First-principles data

Task: estimate the HSE06 + spin-orbit coupling result for the ZnxCd1−xSe (x = 0.1875)/CdxMg1−xSe (x = 0.6875) heterojunction, (001) orientation, at the in-plane lattice constant of Zn0.125Cd0.875Se.
Answer: conduction band step from the first layer to the second layer 0.271 eV, valence band step from the second layer to the first layer 0.207 eV, calculated energy gap of the first layer 1.48 eV and calculated energy gap of the second layer 1.96 eV

Task: estimate the r2SCAN+rVV10 result for Ag2RbSbS4 (P3_221, #154).
Answer: Bader volume averaged over Rb sites 26.4 Å^3, Bader volume averaged over Ag sites 23.4 Å^3, Bader volume averaged over Sb sites 19.2 Å^3 and Bader volume averaged over S sites 29.0 Å^3

Q: What does r²SCAN give for PtIr2Mo (Ama2, #40)?
A: The absorption cross section per unit volume of a small sphere in water from 400 to 700 nm is 6.5 μm²/μm³ and the absorption cross section per unit volume of a small sphere in water from 700 to 1350 nm is 3.3 μm²/μm³.

Q: What does N12 give for RuNb2 (P4/mmm, #123)?
A: The atomic volume is 16.2 Å³ per atom.

Q: What does r2SCAN+rVV10 give for YSn2Bi (P4/mmm)?
A: The electronic density of states at the Fermi level N(EF) is 0.42 per eV per atom.

Q: What does r2SCAN+rVV10 with HSE06 band edges give for Pnma Cr3C(010) on P42/mnm GeO2(101) (remark: this method failed a lab check: a barrier's change between two metals on one substrate)?
A: The electron barrier height is 0.18 eV and the hole barrier height is 3.57 eV.

Task: estimate the r2SCAN with HSE06 band edges result for an Al-on-Ca antisite in Al2Ca3O6 (I4/mmm, #139) (Wyckoff position 2a at (0, 0, 0), chemical potentials most favourable to the defect).
Answer: formation energy in the +1 charge state with the Fermi level at the valence band maximum -1.50 eV, formation energy in the 0 charge state with the Fermi level at the valence band maximum 2.20 eV and formation energy in the -1 charge state with the Fermi level at the valence band maximum 6.70 eV

Task: estimate the r2SCAN + spin-orbit coupling result for TlHIBr (R3m).
Answer: VB spin splitting 260 meV, CB spin splitting 7 meV and CB spin-splitting coefficient α 0.21 eV Å

Q: What does r²SCAN give for Nb2TeO8 (C2/m, #12)?
A: The E_above_hull is 65 meV/atom, the cohesive energy per atom is 5.55 eV/atom, the density ρ is 4.70 g/cm3 and the ΔEf with SOC is -2.105 eV/atom.

Q: What does HSE give for ordered FrI0.2Br0.8 (Immm, #71)?
A: The calculated Eg (direct) is 4.50 eV, the calculated band gap with SOC is 4.23 eV and the calculated lowest direct bandgap including spin-orbit interaction is 4.27 eV.

Q: What does r2SCAN+U shifted to the HSE06 gap give for TiO (P1, #1)?
A: The calculated blueshift of the absorption onset from the bandgap is 0.44 eV, the absorption threshold for vertical transitions at α = 10 μm⁻¹ is 1.33 eV, the direct optical absorption coefficient α at λ = 589 nm is 51 per μm and the ideal PCE at 0.5 μm absorber thickness (direct transitions only) is 14.8 %.

Q: What does r²SCAN give for Ir2RhCr3 (Imma, #74)?
A: The atomic volume is 13.6 Å³ per atom.

Q: What does r2SCAN + spin-orbit coupling give for hole carriers in K2(HCO3)F·H2O (P2_1/m, #11) (remark: The holes are so heavy that they may hop rather than move in bands, which the calculation assumes)?
A: The max. power factor/τ (T = 300 K) is 9.0 ×10¹⁰ W/(m K² s), the max. power factor/τ (T = 600 K) is 6.7 ×10¹⁰ W/(m K² s) and the max. power factor/τ (T = 900 K) is 4.9 ×10¹⁰ W/(m K² s).

Task: estimate the r2SCAN+rVV10 result for Ag2La6ON (P2_1/c, #14).
Answer: minimum La–N interatomic distance 2.54 Å, minimum La–O interatomic distance 2.58 Å and minimum La–Ag interatomic distance 3.06 Å

Q: What does r2SCAN+U give for melilite-type V2CoK2O7?
A: The isochoric specific heat capacity (298 K) is 0.652 kJ/(kg K).

Q: What does r²SCAN give for NaP2 (C2/m, #12) (temp. 300 K)?
A: The percentage ratio of third-order to harmonic forces under classical thermal sampling is 17, the percent 4-phonon contribution to τ⁻¹ of heat-carrying phonons is 28 and the wave-like tunneling share of κL in percent is 6.

Task: estimate the r²SCAN result for Co2La3Ge3 (Cmcm, #63).
Answer: ΔEf -0.61 eV/atom

Q: What does r2SCAN+U give for PuLaKBr6 (P-31c, #163)?
A: The local magnetic moment on La is 0.06 μ_B and the local magnetic moment on Pu is 5.53 μ_B.

Task: estimate the r2SCAN+rVV10 result for rhombohedral Al2O3 (01-12) on tetragonal SrMoO4 (101).
Answer: work of separation (WoS) 1.02 J m-2, minimum interfacial distance 1.92 Å and interface dipole 2.48 eV

Task: estimate the r2SCAN+rVV10 result for Bi3Ba5 (P6_3/mcm, #193).
Answer: average second-order on-site IFC of Ba atoms 44 N/m and average second-order on-site IFC of Bi atoms 54 N/m

Task: estimate the r2SCAN shifted to the HSE06 gap result for MoInAgO5 (C2/c, #15).
Answer: absorption threshold for vertical transitions at α = 1 μm⁻¹ 3.44 eV, calculated blueshift of the absorption onset from the bandgap 0.39 eV, absorption threshold for vertical transitions at α = 10 μm⁻¹ 3.90 eV, direct optical absorption coefficient α at λ = 589 nm 0.00 per μm and ideal PCE at 0.5 μm absorber thickness (direct transitions only) 1.7 %

Task: estimate the r²SCAN result for Na2Li2ZrO4 (C2/m).
Answer: lattice thermal conductivity (κxx + κyy + κzz)/3 at room temperature 8.253 W/m-K and directionally averaged lattice thermal conductivity at room temperature without isotope scattering 8.312 W/m-K

Q: What does GGA-PBEsol give for AgCo (P4/nmm, #129)?
A: The atomic volume is 13.6 Å³ per atom.

Task: estimate the r²SCAN result for Na5UO6 (C2/m).
Answer: absolute value of the spin moment μS at the O site (SOC included) 0.09 μ_B and net spin magnetic moment including spin–orbit interaction 0.61 μB per formula unit

Task: estimate the r2SCAN+rVV10 result for Sn3ZnSb4 (R3m, #160).
Answer: worst-axis ρ0λ 385 ×10⁻¹⁶ Ω m²

Q: What does r2SCAN+U give for RaNiAtO6 (C2)?
A: The absolute value of the spin moment μS at the Ni site (SOC included) is 1.00 μ_B and the net spin magnetic moment including spin–orbit interaction is 1.00 μB per formula unit.

Q: What does HSE give for C12H16CoN6O2S2 (P-1, #2)?
A: The calculated E_gap is 3.00 eV.

Q: What does r²SCAN give for Sr6CuZn5 (Cmmm)?
A: The calculated E_gap is 0.00 eV.

Q: What does r2SCAN+U give for HfMnF6 (R-3, #148)?
A: The E_above_hull is 0.0 meV/atom, the density ρ is 4.45 g/cm3 and the ΔEf with SOC is -3.665 eV/atom.
In the lab, HfMnF6 (Fm-3m) shows a density of 4.25 g/cm³ (X-ray density, X-ray powder diffraction).

Task: estimate the WC result for wurtzite MgTe (+1.5% equibiaxial strain in (0001)).
Answer: atomic volume 33.9 Å³ per atom
When unstrained MgTe (P63mc) is measured, the volume is 33.00 Å³/atom (diffraction).

Q: What does HSE give for C migration by the interstitial mechanism in ZnSe (zinc-blende, charge +2) (remark: this method missed its lab check)?
A: The barrier to long-range migration in 3D is 0.80 eV.

Task: estimate the MS0 result for a (11-20)-oriented LaLi2NaP2 surface (P-3m1, #164) (6.4 Å thick).
Answer: surface electron affinity 2.63 eV